Computed values

## I-42d AgInS2(110) on I-42d CuInSe2(110), fit 2
r2SCAN+rVV10 results
remark: not checked against measurements
valence offset (film less substrate): -0.75 eV
conduction offset (film less substrate): 0.03 eV

## Ba3Mo2O7 (space group I4/mmm)
HSEsol results
calculated band gap: 1.2 eV

## Ag2InAsS4 (space group I-4)
HSE06 results
density: 4.476 g/cm³
mean distance to the nearest neighbour: 2.497 Å
lattice constant a: 5.900 Å
lattice constant c: 11.38 Å
mean distance from the S site to its 4 nearest neighbours: 2.526 Å

## C16H20CoMo6N6O22 (space group P-1)
r2SCAN+rVV10 results
mean Bader charge (Co): 1.50 e
mean Bader charge (Mo): 2.78 e
mean Bader charge (C): 0.25 e
mean Bader charge (O): -1.03 e
mean Bader charge (N): -0.97 e
mean Bader charge (H): 0.31 e

## PdSn4 (space group P4/nbm)
r2SCAN results
mean interband ε2 from 800 to 2500 nm: 69

## BaNiF6 (space group R-3m)
r2SCAN+U results
nearest neighbours (Ni–F): 1.77 Å
nearest neighbours (Ba–F): 2.91 Å

## CuScSnSe2S (space group Cmcm)
r2SCAN results
field gradient Vzz (Cu): 0.36 ×10²¹ V/m²
field gradient's asymmetry (Cu): 0.72
quadrupole coupling size (Cu): 1.90 MHz
highest NQR line (Cu): 1.03 MHz
field gradient Vzz (Sc): -0.99 ×10²¹ V/m²
field gradient's asymmetry (Sc): 0.51

## La3CoBi (space group Pm-3m)
r2SCAN+rVV10 results
mean Bader basin volume (La): 26.1 Å³
mean Bader basin volume (Co): 19.5 Å³
mean Bader basin volume (Bi): 49.5 Å³

## Rb5SbS4Br2 (space group Amm2)
r2SCAN+rVV10 shifted to the HSE06 gap results
refractive index at 589 nm (along a): 1.84
refractive index at 589 nm (along b): 1.82
refractive index at 589 nm (along c): 1.83

## zinc-blende GaN (space group F-43m), under an applied pressure of 3 GPa
PBEsol results
Poisson's ratio (Hill average): 0.274
longitudinal speed of sound in a polycrystal: 7.446 km/s
transverse speed of sound in a polycrystal: 4.157 km/s
elastic Debye temperature: 616.1 K
measured: GaN (P63mc): Poisson's ratio 0.23 (biaxial strain, survey of literature data, x-ray lattice strain); GaN (P63mc) at ambient pressure: longitudinal speed of sound 7.8 km/s (from the single-crystal elastic constants), transverse speed of sound 4.444 km/s (single crystal, average of measured single-crystal elastic constants), Debye temperature 653 K (single crystal, from elastic constants, average of measured single-crystal elastic constants)

## SrPdGeO5 (space group C2/c)
r2SCAN shifted to the HSE06 gap results
refractive index at 589 nm (nearly perpendicular to the bc plane): 2.48
refractive index at 589 nm (along b): 2.74
refractive index at 589 nm (at 3° from c): 2.71

## SrNi6Ge4 (space group P-6m2)
r2SCAN results
shear modulus: 56 GPa
Young's modulus: 149 GPa

## Ti3ZnO (space group Cmcm)
r2SCAN results
resistivity rise at 300 K: 0.40 % per K
resistivity at 77 K: 4.8 μΩ cm
resistivity of 8nm wire along best of three axes at 300 K: 27 μΩ cm
current weighted mean free path at 300 K: 3.2 nm
Drude lifetime at 300 K: 9.6 fs
electronic thermal conductivity by Wiedemann Franz at 300 K: 16 W/(m K)

## CdMg2O3 (space group P3m1)
ωB97X results
volume: 14 Å³/atom

## triclinic WO3, T/K = 300
r2SCAN results
lattice thermal conductivity within one 100 nm grain (a): 7.2 W/(m K)
lattice thermal conductivity within one 100 nm grain (b): 5.6 W/(m K)
lattice thermal conductivity within one 100 nm grain (c): 4.5 W/(m K)

## Cu2ZnGeTe2S2 (space group C2), holes
r2SCAN + SOC results
remark: The undoped crystal's own electrons and holes change the coefficient by 10 μV/K or more up to 10¹⁹ per cm³ at 600 K and up to 10²⁰ at 900 K, and the second set's often at heavier doping and lower temperature too. Those values, of which some even have their sign reversed, hang on the gap, and on giving electrons and holes the same relaxation time. r2SCAN usually makes a gap too narrow. HSE06 gives these bands a gap of 0.93 eV
Seebeck coefficient at 300 K (doping 1e+18 per cm³): 507 μV/K
Seebeck coefficient at 300 K (doping 1e+19 per cm³): 316 μV/K
Seebeck coefficient at 300 K (doping 1e+20 per cm³): 152 μV/K
Seebeck coefficient at 300 K (doping 1e+21 per cm³): 66 μV/K

## film of SrF2(110) (Fm-3m) on AgAlS2(101) (I-42d)
r2SCAN+rVV10 results
work of separation: 0.663 J/m²
shortest distance across: 1.74 Å
interface dipole: -1.68 eV

## Sc6BSe5 (space group C2/m), neutral Se self-interstitial, 36-atom supercell
PBEsol results
density of states within about 0.4 eV of the Fermi level: 0.398 states/eV per atom

## BaMg5In7 (space group Imm2)
r2SCAN results
unscreened plasma energy of free electrons: 4.92 eV
least unscreened plasma energy over polarisations: 4.69 eV
lowest plasmon: 10.93 eV
plasmonic quality −ε1/ε2 at 633 nm: 0.65
sunlight absorbed by an opaque piece: 23 %
daylight through a 10 nm film: 14 %

## MgFeVO4 (space group P4_1)
r2SCAN+U shifted to the HSE06 gap results
calculated onset above band gap: 0.10 eV
onset of direct absorption at 10 per μm: 2.23 eV
direct absorption at 589 nm: 1.7 per μm
efficiency of an ideal solar cell 0.5 μm thick by direct absorption: 20.1 %

## Cd4AtI7 (space group Cm)
HSE12 results
calculated smallest direct gap: 3.123 eV

## GdHfF7 (space group P2_1)
r2SCAN+rVV10 results
remark: the magnetic order is undecided
net magnetic moment: 0.0 μB/atom

## Cu3Sn (space group P63/mmc)
r2SCAN results
electron phonon coupling lambda: 0.31
three lowest branches share of lambda: 36 %
superconducting temperature: 0.00 K
superconducting temperature anisotropic: 0.00 K
Sommerfeld coefficient with phonon enhancement: 3.1 mJ/(K² mol of formula units)
states of both spins at Fermi level: 0.25 per eV per atom
measured: Cu3Sn (phase not stated): superconducting temperature 1.31 K

## Mn2Co (space group C2/m)
r2SCAN results
log moment slope with log volume: 0.75
hydrostatic bulk modulus: 114 GPa

## Sr3WO6(1 0 0) slab (space group P2_1/c)
r2SCAN results
remark: perhaps lowered by a distortion
surface energy: 1.1 J/m2

## CrFe4Rh5 (space group P4/mmm)
r2SCAN results
formation energy: -0.2 eV/atom

## Zr2Ni6Cu(1 3 0) slab (space group C2/m), NSP calculation
r2SCAN results
surface energy: 2.3 J/m2

## NiIr2O6 (space group P321)
r2SCAN+U results
log moment slope with log volume: 1.66
hydrostatic bulk modulus: 236 GPa

## thortveitite (Sc2Si2O7) (space group C2/m), interstitial Si, in the growth that favours it most
r2SCAN with HSE06 band edges results
remark: further charges may be stable
formation energy with Fermi level in mid gap: 3.27 eV

## DyAgSb2 (space group P4/nmm)
r2SCAN results
interband ε2 (3 eV): 15
interband ε2 (5 eV): 8.7

## Zr3TeI7 (space group P3m1)
r2SCAN+rVV10 shifted to the HSE06 gap results
calculated onset above band gap: 0.50 eV
direct absorption at 589 nm: 8.6 per μm
efficiency of an ideal solar cell 0.5 μm thick by direct absorption: 18.6 %

## Sc4InSnC2 (space group P-6m2)
r2SCAN results
electrons per atom (filled shells, Sc 3d): 1.7
electrons per atom (filled shells, In 5s): 1.3
band centre from the Fermi level (filled shells, In 5s): -4.96 eV
electrons per atom (filled shells, In 5p): 2.4
band centre from the Fermi level (filled shells, In 5p): -1.93 eV
electrons per atom (filled shells, Sn 5s): 1.5